Calculated properties

Compound & Space group & Method & Result & measured \\
\hline
trigonal AlSiCN & P3m1, No. 156 & Boltzmann equation in the hybrid HSE06 & coherence fraction κ$_C$/κ$_L$ at 300 K (HSE06, BTE) 0.02 %; max-to-min anisotropy ratio of the phonon thermal conductivity at 300 K from HSE06 BTE calculations 1.46; min. principal κ$_L$ (300 K, BTE, HSE06) 240.47 W m-1 K-1; mean frequency-normalised phonon linewidth at 300 K from HSE06 Boltzmann transport 0.19 %; average κ$_L$ at 300 K (HSE06, BTE) 313.65 W m-1 K-1; HSE06 mean lattice thermal conductivity κ$_{lat}$ at 300 K including boundary scattering in 20 nm grains 30.1 W m-1 K-1 & - \\
Zn2TeO5 & C2/c & Boltzmann equation in the hybrid HSE06 & coherence fraction κ$_C$/κ$_L$ at 300 K (HSE06, BTE) 15.03 %; max-to-min anisotropy ratio of the phonon thermal conductivity at 300 K from HSE06 BTE calculations 1.74; min. principal κ$_L$ (300 K, BTE, HSE06) 2.43 W m-1 K-1; mean frequency-normalised phonon linewidth at 300 K from HSE06 Boltzmann transport 3.07 %; average κ$_L$ at 300 K (HSE06, BTE) 3.29 W m-1 K-1; HSE06 mean lattice thermal conductivity κ$_{lat}$ at 300 K including boundary scattering in 20 nm grains 2.14 W m-1 K-1 & - \\
β-Sr$_2$SiO$_4$ & - & Boltzmann equation in the hybrid HSE06 & coherence fraction κ$_C$/κ$_L$ at 300 K (HSE06, BTE) 26.29 %; max-to-min anisotropy ratio of the phonon thermal conductivity at 300 K from HSE06 BTE calculations 1.47; min. principal κ$_L$ (300 K, BTE, HSE06) 1.39 W m-1 K-1; mode-averaged phonon linewidth normalized by frequency at 300 K with the HSE06 hybrid functional 3.6 %; average κ$_L$ at 300 K (HSE06, BTE) 1.66 W m-1 K-1 & - \\
monoclinic ZnMnSi$_2$O$_6$ & C2/c, No. 15 & Boltzmann equation in the hybrid HSE06 & coherence fraction κ$_C$/κ$_L$ at 300 K (HSE06, BTE) 13.79 %; mean frequency-normalised phonon linewidth at 300 K from HSE06 Boltzmann transport 2.63 % & - \\
tetragonal Ca$_2$BeSi$_2$O$_7$ & P$\bar{4}$2$_1$m, No. 113 & Boltzmann equation in the hybrid HSE06 & coherence fraction κ$_C$/κ$_L$ at 300 K (HSE06, BTE) 19.99 %; max-to-min anisotropy ratio of the phonon thermal conductivity at 300 K from HSE06 BTE calculations 1.29; min. principal κ$_L$ (300 K, BTE, HSE06) 2.80 W m-1 K-1; mode-averaged phonon linewidth normalized by frequency at 300 K with the HSE06 hybrid functional 2.9 %; average κ$_L$ at 300 K (HSE06, BTE) 3.34 W m-1 K-1 & - \\
Ba(IO3)2 & C2/c & Boltzmann equation in the hybrid HSE06 & coherence fraction κ$_C$/κ$_L$ at 300 K (HSE06, BTE) 24.31 %; max-to-min anisotropy ratio of the phonon thermal conductivity at 300 K from HSE06 BTE calculations 2.08; min. principal κ$_L$ (300 K, BTE, HSE06) 0.66 W m-1 K-1; mean frequency-normalised phonon linewidth at 300 K from HSE06 Boltzmann transport 4.61 %; average lattice thermal conductivity at 300 K (HSE06) 1.03 W m-1 K-1 & - \\
InAlAs2 & R3m & Boltzmann equation in the hybrid HSE06 & coherence fraction κ$_C$/κ$_L$ at 300 K (HSE06, BTE) 0.20 %; max-to-min anisotropy ratio of the phonon thermal conductivity at 300 K from HSE06 BTE calculations 1.32; min. principal κ$_L$ (300 K, BTE, HSE06) 21.70 W m-1 K-1; mean frequency-normalised phonon linewidth at 300 K from HSE06 Boltzmann transport 0.48 %; average κ$_L$ at 300 K (HSE06, BTE) 26.37 W m-1 K-1; HSE06 mean lattice thermal conductivity κ$_{lat}$ at 300 K including boundary scattering in 20 nm grains 4.82 W m-1 K-1 & - \\
YSc3O6 & P21/m & Boltzmann equation in the hybrid HSE06 & coherence fraction κ$_C$/κ$_L$ at 300 K (HSE06, BTE) 11.00 %; max-to-min anisotropy ratio of the phonon thermal conductivity at 300 K from HSE06 BTE calculations 1.92; min. principal κ$_L$ (300 K, BTE, HSE06) 4.56 W m-1 K-1; mean frequency-normalised phonon linewidth at 300 K from HSE06 Boltzmann transport 1.90 %; average lattice thermal conductivity at 300 K (HSE06) 6.34 W m-1 K-1 & - \\
monoclinic InGa$_3$N$_4$ & Cm, No. 8 & Boltzmann equation in the hybrid HSE06 & coherence fraction κ$_C$/κ$_L$ at 300 K (HSE06, BTE) 0.00 %; max-to-min anisotropy ratio of the phonon thermal conductivity at 300 K from HSE06 BTE calculations 1.38; min. principal κ$_L$ (300 K, BTE, HSE06) 72.11 W m-1 K-1; mean frequency-normalised phonon linewidth at 300 K from HSE06 Boltzmann transport 0.30 %; average κ$_L$ at 300 K (HSE06, BTE) 84.12 W m-1 K-1; HSE06 mean lattice thermal conductivity κ$_{lat}$ at 300 K including boundary scattering in 20 nm grains 10.9 W m-1 K-1 & In0.25Ga0.75N (alloy, P63mc): thermal conductivity 2.8 W/(m K) (film, 608 nm, 295 K, time-domain thermoreflectance) \\
monoclinic Ca$_2$Ti$_3$O$_8$ & C2/m, No. 12 & Boltzmann equation in the hybrid HSE06 & coherence fraction κ$_C$/κ$_L$ at 300 K (HSE06, BTE) 24.34 %; max-to-min anisotropy ratio of the phonon thermal conductivity at 300 K from HSE06 BTE calculations 1.25; min. principal κ$_L$ (300 K, BTE, HSE06) 2.91 W m-1 K-1; mean frequency-normalised phonon linewidth at 300 K from HSE06 Boltzmann transport 6.85 %; average lattice thermal conductivity at 300 K (HSE06) 3.26 W m-1 K-1 & - \\